Simulation summary

Q: What does r2SCAN+U fit to orders give for MnCrO4 (Cmmm)?
A: The paramagnetic Curie temperature θp by total-energy mapping of magnetic orders is 147 K.

Q: What does PBEsol give for AlB2-type TaB2 (P6/mmm)?
A: The volume per atom is 9.0 Å^3/atom.
In experiments on it, the volume is 8.90 Å³/atom (diffraction).

Task: estimate the r2SCAN result for ScZrP2 (P4/mmm).
Answer: volume per atom 18.6 Å^3/atom

Task: estimate the PBEsol with the coupling to phonons result for Pt7Ag (Fm-3m).
Answer: electronic specific heat coefficient γ 34.91 mJ/(mol K²)